Simulation summary

1. lead iron iodide PbFe₂I₈ [No. 12]: r2SCAN+U+rVV10 shifted to the HSE06 gap refractive index at long wavelengths 2.28, electronic permittivity 5.22, refractive index at 589 nm 2.81, birefringence at long wavelengths 0.188, birefringence at 589 nm 0.594, onset of direct absorption at 1 per μm 2.11 eV
2. ordered CdTe₀.₅Se₀.₅ [No. 122], H interstitial (Hᵢ): DD-RSH-CAM transition level above valence band (+1/-1) 1.67 eV, transition level below conduction band (+1/-1) 0.21 eV
3. Zr-Pt-Zn compound Zr₄PtZn [No. 97]: r²SCAN volume 20.1 Å³/atom
4. Al5C3N [P63/mmc]: HSE06 volume 11.1 Å³/atom; vs experimental value: Al5C3N (P63mc): volume = 11.22 Å³/atom (diffraction)